Calculated properties

* InTe [Fm-3m]: PET-OMAD-S (machine-learned potential) average linear CTE at 300 K 24.22 ppm/°C, heat-capacity-weighted average of the mode Grüneisen parameters at 300 K 2.340, heat capacity at 300 K under constant pressure 51.72 J/(mol K), third-law entropy at 298.15 K 100.84 J/(mol K); vs expt.: InTe (I4/mcm): heat capacity 50.68 J/(mol K) (298.15 K, adiabatic calorimetry), standard entropy 105.7 J/(mol K) (298 K)
* rock-salt yttrium antimonide (YSb) [Fm-3m, no. 225]: PBEsol average linear CTE at 300 K 10.79 ppm/°C, heat-capacity-weighted average of the mode Grüneisen parameters at 300 K 1.503, heat capacity at 300 K under constant pressure 49.20 J/(mol K), third-law entropy at 298.15 K 77.90 J/(mol K)
* L12 ScAl3 [Pm-3m], at 15 GPa: PET-OMAD-S (machine-learned potential) lowest ω_opt(Γ) (< 0 if imaginary) 282.7 cm^-1, average linear CTE at 300 K 9.038 ppm/°C, heat-capacity-weighted average of the mode Grüneisen parameters at 300 K 1.633, heat capacity at 300 K under constant pressure 85.40 J/(mol K), third-law entropy at 298.15 K 77.36 J/(mol K); vs expt.: ScAl3 (Pm-3m) at ambient pressure: linear thermal expansion coefficient 16 10⁻⁶/K (polycrystal, 298 to 1173 K, push-rod dilatometry)
* tetragonal SrCuI3 [I-4m2, no. 119], element: Sr: a learned potential, harmonic, on a structure that the potential relaxed and DFT didn't upper edge divided by lower edge of the lowest-frequency gap in the phonon spectrum computed with a machine-learning force field (1 without a gap) 1, ZPE (MLIP) 15.0 meV/atom, vibrational contribution to the entropy at T = 298 K (ML potential) 271.0 J/(mol K), average vibrational frequency of Sr from a machine-learning potential 110 cm^-1
* CrB-type BaPb [Cmcm]: PBEsol lowest ω_opt(Γ) (< 0 if imaginary) 40.78 cm^-1, average linear CTE at 300 K 16.32 ppm/°C, heat-capacity-weighted average of the mode Grüneisen parameters at 300 K 1.327, heat capacity at 300 K under constant pressure 51.04 J/(mol K), third-law entropy at 298.15 K 110.68 J/(mol K)
* cubic In4SbN3 [P-43m, no. 215]: PBEsol average linear CTE at 300 K 5.329 ppm/°C, heat-capacity-weighted average of the mode Grüneisen parameters at 300 K 0.790, heat capacity at 300 K under constant pressure 177.52 J/(mol K), third-law entropy at 298.15 K 249.36 J/(mol K)
* B2 MgTl [Pm-3m]: LDA average linear CTE at 300 K 28.05 ppm/°C, heat-capacity-weighted average of the mode Grüneisen parameters at 300 K 2.079, heat capacity at 300 K under constant pressure 51.72 J/(mol K), third-law entropy at 298.15 K 96.24 J/(mol K)
* Mg2ZnTe3 [I-4m2]: PET-OMAD-S (machine-learned potential) lowest ω_opt(Γ) (< 0 if imaginary) 43.44 cm^-1, average linear CTE at 300 K 6.069 ppm/°C, heat-capacity-weighted average of the mode Grüneisen parameters at 300 K 0.561, heat capacity at 300 K under constant pressure 142.44 J/(mol K), third-law entropy at 298.15 K 238.56 J/(mol K)
* orthorhombic La2IO6Cl [P2_12_12, no. 18], element: I: r2SCAN, harmonic high-to-low edge ratio of the lowest-lying vibrational band gap at the r2SCAN level (1 if no gap opens) 1.13, r2SCAN zero-point vibrational energy 60.0 meV/atom, phonon entropy at 298 K calculated with r2SCAN 237 J/(mol K), r2SCAN I-projected mean phonon frequency ⟨ω⟩ 278 cm^-1, mean force constant of I (r2SCAN) 876 N/m, RMS displacement of I along one axis at 0 K (r2SCAN) 0.0294 Å
* monoclinic tribasic sodium phosphate (Na3PO4) [P2_1/m, no. 11]: a learned potential, harmonic, at constant volume, on a structure that the potential relaxed and DFT didn't harmonic heat capacity at 298 K by a learned potential 145.6 J/(mol K); vs expt.: Na3PO4 (tetragonal, P-421c): heat capacity 153.47 J/(mol K) (298 K)
* RbYS2 [R-3m]: PBEsol third-law entropy at 298.15 K 137.56 J/(mol K)
* tetragonal MgRu2P2 [I4/mmm, no. 139], element: Mg: PBEsol, harmonic top-to-bottom frequency ratio of the lowest-lying gap in the PBEsol phonon spectrum (1 when there is no gap) 1.26, ZPE (PBEsol) 46.7 meV/atom, vibrational contribution to the entropy at T = 298 K from DFT-PBEsol 123.5 J/(mol K), PBEsol harmonic phonon heat capacity CV at 298 K 109.0 J/(mol K), phonon band centre of the Mg sublattice (DFT-PBEsol) 169 cm^-1, Mg RMS thermal displacement per Cartesian direction at 298 K from PBEsol 0.109 Å